Calculations on Cs2AgF4 (space group Cmce) with HSEsol yield a calculated bandgap energy of 2.5 eV. As measured, Cs2AgF4 (phase not stated) has an optical gap of 2.2 eV (charge-transfer absorption, optical absorption).
Calculations on Nb2Ta2AsP3 (space group Cm, No. 8) with HSE03 yield a calculated bandgap energy of 0.0 eV.
Calculations on CuLaCaSeS2 (space group Cmcm, No. 63) with HSE06 hybrid DFT yield a calculated bandgap energy of 2.2 eV.
With HSE06 hybrid DFT, we obtain for Fr2KRhF6 (francium potassium rhodium fluoride) (space group Fm-3m, No. 225) a calculated bandgap energy of 4.6 eV.
With HSE06 hybrid DFT, we obtain for CdBaOTe (space group P63mc, No. 186) a calculated bandgap energy of 2.6 eV.
Calculations on C13H11Br2N2Sb (space group Cm, No. 8) with TASK yield a calculated bandgap energy of 2.5 eV.
Calculations on RbCsAsBr5 (space group Imm2, No. 44) with HSE06 hybrid DFT yield a calculated bandgap energy of 3.4 eV.
Calculations on MnTiTe4 (manganese titanium telluride) (space group C2/m, No. 12) with HSE06 hybrid DFT yield a calculated bandgap energy of 0.0 eV.
With r2SCAN0, we obtain for BaAl2O7B2 (space group R32, No. 155) a calculated bandgap energy of 7.5 eV. Experiment gives BaAl2O7B2 (R32) an optical gap of 6.19 eV.
With r2SCANh, we obtain for thallium arsenic selenide (space group R3m, No. 160) (on the r2SCAN+rVV10 structure) a calculated bandgap energy of 1.2 eV. Measurements on it find a band gap of 1.3 eV.
Calculations on C16H22N8O (space group C2) with HSE06 hybrid DFT yield a calculated bandgap energy of 4.1 eV.
With r2SCAN+D3(BJ), we obtain for C6H6S6 (space group P21/c, No. 14) (at 3 GPa) a calculated bandgap energy of 2.4 eV.
With DFT (PBEsol), we obtain for CuCdAlSe3 (copper cadmium aluminum selenide) (space group Cm, No. 8) (on the lattice of CuCdAlS3) a calculated bandgap energy of 0.8 eV.
With HSE06 hybrid DFT, we obtain for PaSBr3 (space group C2/m, No. 12) a calculated bandgap energy of 2.6 eV.
Calculations on TlRuO3 (thallium ruthenium oxide) (space group R-3, No. 148) with r2SCAN+rVV10 yield a calculated bandgap energy of 0.5 eV.
Calculations on PbBa2B6O12 (space group R-3, No. 148) with HSE06 hybrid DFT yield a calculated bandgap energy of 5.4 eV.
With HSE06 hybrid DFT, we obtain for yttrium sulfide (space group P-3m1, No. 164) a calculated bandgap energy of 2.7 eV. In experiments on Y2S3 (monoclinic, P21/m), the band gap is 2.58 eV.
With r2SCAN meta-GGA, we obtain for VNi6Si (vanadium nickel silicide) (space group P4/mmm, No. 123) (+0.8% uniaxial strain along [100]) a calculated bandgap energy of 0.0 eV.
Calculations on MnTiWO6 (space group P-31c) with HSE06 hybrid DFT yield a calculated bandgap energy of 3.3 eV.
With HSE06 hybrid DFT, we obtain for TaHfSe3Te (space group Pm, No. 6) a calculated bandgap energy of 0.0 eV.
With HSE06 hybrid DFT, we obtain for the Ru-Co-Cu-Al compound Ru3CoCu6Al2 (space group Cm, No. 8) (+4.5% uniaxial strain along [010]) a calculated bandgap energy of 0.0 eV.
Calculations on NdY3S6 (space group P21/m) with HSE06 hybrid DFT (remark: 4f levels left out) yield a calculated bandgap energy of 1.9 eV.
Calculations on Sc3PdAl3Si2 (scandium palladium aluminum silicide) (space group P-62m, No. 189) with r2SCAN meta-GGA yield a calculated bandgap energy of 0.0 eV.
Calculations on the Cs-Au-Tl-In compound Cs8AuTl6In5 (space group R-3, No. 148) with r2SCAN+rVV10 yield a calculated bandgap energy of 0.7 eV.
Calculations on KLiCe2Se4 (potassium lithium cerium selenide) (space group Cmcm, No. 63) with HSE06 hybrid DFT yield a calculated bandgap energy of 2.4 eV.
With HSE06 hybrid DFT, we obtain for URbOSe2 (space group P21/m, No. 11) a calculated bandgap energy of 2.6 eV.
With HSE06 hybrid DFT, we obtain for Pb2WO5 (lead tungsten oxide) (space group C2/m, No. 12) a calculated bandgap energy of 4.0 eV. Measurements on it find an optical gap of 3.9 eV (at an unstated temperature, by ultraviolet and visible reflectance, on a powder).
With HSE06 hybrid DFT, we obtain for Na2LiMnF6 (sodium lithium manganese fluoride) (space group P21/c, No. 14) a calculated bandgap energy of 3.6 eV.
Calculations on the Nb-V-Mn compound NbVMn (space group Imma, No. 74) with r2SCAN meta-GGA yield a calculated bandgap energy of 0.0 eV.
Calculations on EuB12H12 (space group P31c, No. 159) with HSE06 hybrid DFT yield a calculated bandgap energy of 4.7 eV.
Calculations on CaReO4I (space group C2/m) with HSE06 hybrid DFT yield a calculated bandgap energy of 2.7 eV.
Calculations on a random alloy of CuAlS1.25Se0.75 (space group I-42d) with HSE06 hybrid DFT yield a calculated bandgap energy of 2.8 eV.